Crystal, Symmetry, lab value, Functional, Average volume per atom [Å3/atom]
Li2AgP, P63/mmc, -, r²SCAN, 15.6
B2 NiAl, Pm-3m, volume 11.96 Å³/atom (diffraction), LDA, 11.4
Al1 N3 Sc1 Y1, No. 44, -, SevenNet-0 (machine-learned potential), 11.8
Hg2ZnBr6, C222, -, r²SCAN+rVV10, 31.6